Computed values

Formula & Symmetry & Method & G$_{iso}$ [GPa] & E$_{iso}$ [GPa] & ν$_{iso}$ & Elastic stiffness constant C$_{11}$ [GPa] & Elastic stiffness constant C$_{12}$ [GPa] & Elastic stiffness constant C$_{13}$ [GPa] & experimental value \\
\hline
rocksalt SrSe & Fm-3m, No. 225 & PBE+D3 & 29.3 & 72.2 & 0.232 & 108 & 13.3 & 13.3 & - \\
PbAlO(BO3) & Pnma & BLYP & 40.4 & 100 & 0.244 & 63.3 & 27.6 & 63.1 & - \\
NaBrO3 & P213 & revPBE+D3 & 17.1 & 42.8 & 0.247 & 55.7 & 14.4 & 14.4 & shear modulus 16.68 GPa (cubic, single crystal, 298 K, Hill average of single-crystal constants, adiabatic, ultrasonic pulse), Poisson's ratio 0.263 (cubic, single crystal, 300 K, Hill average of single-crystal constants, adiabatic, ultrasonic pulse), C11 55.6 GPa (single crystal), C12 16.28 GPa (single crystal) \\
γ-Ni$_2$SiO$_4$ & - & BEEF-vdW & 86.0 & 224 & 0.301 & 306 & 129 & 129 & shear modulus 106 GPa (spinel, single crystal, 298 K), C11 366 GPa (single crystal, 293 K, Brillouin spectroscopy), C12 155 GPa (spinel, single crystal, 298 K); Ni2SiO4 (olivine, Pnma): Poisson's ratio 0.29 (single crystal, 298 K, Hill average of single-crystal constants, Brillouin scattering) \\
zincblende AlAs & - & AM05 & 40.4 & 102 & 0.260 & 107 & 52.3 & 52.3 & shear modulus 42.4 GPa, Young's modulus 116 GPa, Poisson's ratio 0.27, C11 119.3 GPa (zinc blende, 300 K), C12 57 GPa (zincblende, 298 K) \\
antifluorite Be$_2$B & - & optB88-vdW & 114 & 272 & 0.191 & 262 & 88.9 & 88.9 & shear modulus 123 GPa (ceramic, ultrasonic velocity) \\
β-AgI & P63mc & PBE+D3 & 4.37 & 12.5 & 0.433 & 36.8 & 29.1 & 26.8 & shear modulus 4.4 GPa (β), Young's modulus 12 GPa (β), Poisson's ratio 0.4 (β), C11 29.3 GPa (wurtzite, 298 K), C12 21.3 GPa (wurtzite, 298 K), C13 19.6 GPa (β, single crystal, 298 K, constant electric field) \\
zircon-type DyVO$_4$ & - & revPBE & 47.7 & 126 & 0.323 & 209 & 39.6 & 78.2 & C11 242 GPa, C12 50 GPa \\